Calculated properties

Compound, Space group, System, lab value, Functional, Remark, Result
CdZn2S3, Cc, holes, -, HSE06 with spin–orbit coupling, -, peak thermoelectric power factor per relaxation time at room temperature 16 ×10¹⁰ W/(m K² s); peak thermoelectric power factor per relaxation time at 600 K 45 ×10¹⁰ W/(m K² s); peak thermoelectric power factor per relaxation time at 900 K 72 ×10¹⁰ W/(m K² s)
tetragonal SrTiPt2In, "I-4m2, #119", on the lattice of SrTiPt2Al, -, DFT (PBEsol), -, density of states within about 0.2 eV of the Fermi energy 0.987 states/eV per atom
cubic Ca8CoPt, "Fm-3m, #225", -, -, r2SCAN meta-GGA, doubtful, "energy of mixing ΔE_mix (reference states: Ca4Co and Ca4Pt, both in space group Pm-3m) -3.191 meV per atom"
orthorhombic ordered SrPtGa0.5Al0.5, "Ibam, #72", -, -, r2SCAN meta-GGA, -, product of resistivity and electron mean free path along the least favourable axis 46.5 ×10⁻¹⁶ Ω m²
hexagonal SiSe2, "P63/mmc, #194", -, SiSe2 (Ibam): volume = 28.25 Å³/atom (diffraction), r2SCAN+D3(BJ), doubtful: it relaxed to a cell whose proportions differ from the given one's by over 8%, atomic volume 20.9 A^3/atom
InOBr/SnSe2 van der Waals heterostructure, -, -, -, HSE06 with r2SCAN's spin-orbit shift, -, calculated band gap of the bottom layer 1.45 eV; calculated band gap of the top layer 3.65 eV
LaRh5P2, Immm, -, -, r2SCAN meta-GGA, -, lightness (L*) 79; CIELAB a* 1; CIE b* 1; C* 1
Y4AsSe3, I4/mmm, "P substituting for Se (site 1 of 2), 1 in 12", -, r2SCAN meta-GGA, -, substitution energy E_sub -0.02 eV
cubic BaSnO3(100)/rhombohedral NaYS2(10-14) interface, -, -, -, r2SCAN+rVV10, -, work of separation (WoS) 1.93 J/m2; shortest nearest-neighbor distance across the interface 2.47 Å; interface dipole -0.569 eV
trigonal Mg3Ag2Ga4Al2, "P-3m1, #164", -, -, r2SCAN meta-GGA, -, σ_abs/V for a small spherical nanoparticle in water at λ = 400–700 nm 8.5 μm²/μm³; σ_abs/V for a small spherical nanoparticle in water at λ = 700–1350 nm 3.7 μm²/μm³
orthorhombic Ag2InSbO6, "Fmmm, #69", -, -, r2SCAN+rVV10, -, magnetization M 0.00 μB/atom
C2Br2F4, P21/c, -, -, r2SCAN+rVV10 shifted to the HSE06 gap, -, long-wavelength index of refraction 1.61; ε∞ 2.60; real refractive index (589 nm) 1.63; double refraction at long wavelengths 0.209; birefringence at 589 nm 0.226; Vd 48
monoclinic CsKBiO3, "C2/c, #15", -, -, r2SCAN meta-GGA, -, Vzz(Cs) 9.92 ×10²¹ V/m²; (Vxx − Vyy)/Vzz at the Cs site 0.16; absolute value of eQV_zz/h at the cesium nucleus 0.822 MHz; highest pure quadrupole resonance frequency of cesium 0.176 MHz; Vzz(K) 1.31 ×10²¹ V/m²; (Vxx − Vyy)/Vzz at the K site 0.69
AsP5, Cm, "P vacancy, site 2a at 0.04 0 0.49, in the growth that favours it most", -, r2SCAN+rVV10 with HSE06 band edges, -, formation energy with the Fermi level at midgap 1.50 eV
rhombohedral Hf2Zr2N3, "R3m, #160", "+1.6% uniaxial strain along [0001], other dimensions held", -, r2SCAN meta-GGA, -, average nearest-neighbour interatomic distance 2.268 Å; shortest bond length from N to its first coordination sphere 2.228 Å; maximum first-shell N–neighbour separation r_max 2.314 Å
orthorhombic BaMg2Ag, "Cmcm, #63", -, -, r2SCAN meta-GGA, -, unscreened Drude plasma frequency ħω_p 3.64 eV; minimum unscreened ħω_p over polarizations 2.51 eV; energy of the lowest-lying plasmon 8.06 eV; −ε1/ε2 at 633 nm 0.17; solar absorptance of an opaque sample 34 %; visible light transmission (VLT) through a 10 nm film 24 %
Y2MoO6, I41/acd, at 300 K, -, r2SCAN meta-GGA, -, third-order force as a percentage of the second-order force for classical thermal displacements 13; percent 4-phonon contribution to τ⁻¹ of heat-carrying phonons 11; percent of lattice heat conduction due to interband phonon tunneling 27
Li2ZnBr3Cl, Cm, -, -, DFT (PBEsol), -, ΔHf -1.42 eV per atom
hexagonal Mo2CoNiPt3, "P63/mmc, #194", -, -, r2SCAN meta-GGA, -, magnetization M 0.26 μB/atom
rhombohedral ordered Sc0.2Al0.8N, "R3m, #160", -, -, r2SCAN meta-GGA, -, ρ_calc 3.42 g cm⁻³; E_compound − E_competing phases 103 meV per atom; cohesive energy of the solid 5.87 eV per atom
tetragonal Rb2Sc2Sb2S, "I4/mmm, #139", -, -, r2SCAN+rVV10, -, product of resistivity and electron mean free path along the least favourable axis 110 ×10⁻¹⁶ Ω m²
Nb, Im-3m, +1% biaxial strain in the (001) plane, -, vdW-DF-cx, -, density of states within about 0.2 eV of the Fermi energy 1.545 states/eV per atom; average vF 5.528 10⁵ m/s; ΔE vs. the undeformed cell 2.817 meV per atom; mean in-plane normal stress in the tension-positive convention 2.272 GPa
KNa2YSi6O15, Imma, Mg on Y's site, -, r2SCAN with HSE06 band edges, further charges may be stable, (-/0) acceptor level above the valence band 2.20 eV; (-/0) acceptor level below the conduction band 4.51 eV
cubic La3Cu3Bi4, "I-43d, #220", "bismuth self-interstitial (Bi_{i}), in the growth that favours it most", -, r2SCAN+rVV10 with HSE06 band edges, -, "formation energy (charge +1, Fermi level at VBM) 3.58 eV; formation energy (charge 0, Fermi level at VBM) 4.11 eV"
triclinic TeSe, "P1, #1", at 300 K, -, r2SCAN+rVV10, -, frequency below which phonons contribute 50% of κL in 100 nm grains 35 cm⁻¹; frequency below which phonons contribute 90% of κL in 100 nm grains 58 cm⁻¹
monoclinic ScAs3S6, "P21/m, #11", negative charge carriers (e⁻), -, HSE06 with spin–orbit coupling, -, "S (600 K, doping 1e+18 cm⁻³) -572 μV K⁻¹; S (600 K, doping 1e+19 cm⁻³) -374 μV K⁻¹; S (600 K, doping 1e+20 cm⁻³) -180 μV K⁻¹"
"Te-As-Ge-Se glass (27 at.% As, 23 at.% Ge and 14 at.% Se, balance Te)", -, -, -, r2SCAN+rVV10, a learned potential made the glass, volumetric mass density 5.069 g cm⁻³; Young's modulus 22.319 GPa; average coordination number Z 2.737; average bond distance 2.560 Å; formation energy E_f 0.029 eV per atom
tetragonal Na2CaBiH, "P4/mmm, #123", -, -, r2SCAN shifted to the HSE06 gap with spin–orbit coupling, -, ordinary-ray index of refraction at a wavelength of 589 nm 3.54; refractive index nc at 589 nm 3.27
"S-Sb-Te glass (33 at.% Sb and 31 at.% Te, balance S)", -, -, -, r2SCAN+rVV10, a learned potential made the glass; this method failed its lab check; its conductivities tend to be low, Allen–Feldman thermal conductivity κAF at T = 100 K 0.147 W/(m·K); Allen–Feldman thermal conductivity κAF at T = 150 K 0.156 W/(m·K); Allen–Feldman thermal conductivity κAF at T = 200 K 0.161 W/(m·K); Allen–Feldman thermal conductivity κAF at T = 250 K 0.163 W/(m·K); Allen–Feldman thermal conductivity κAF at T = 400 K 0.166 W/(m·K); Allen–Feldman thermal conductivity κAF at T = 500 K 0.167 W/(m·K)
tetragonal Rb5Te3, "I4/m, #87", -, -, r2SCAN+rVV10, -, energy separation ΔE to the next valence band 0.00 eV
TiInBi, Fddd, -, -, r2SCAN meta-GGA, -, Vzz(Ti) -3.10 ×10²¹ V/m²; (Vxx − Vyy)/Vzz at the Ti site 0.54; absolute value of eQV_zz/h at the titanium nucleus 18.5 MHz; highest pure quadrupole resonance frequency of titanium 3.85 MHz; Vzz(In) 28.7 ×10²¹ V/m²; (Vxx − Vyy)/Vzz at the In site 0.89
triclinic Ba3Hf3Sb2P4, "P-1, #2", -, -, DFT-LDA, -, density of states within about 0.4 eV of the Fermi energy 0.257 states/eV per atom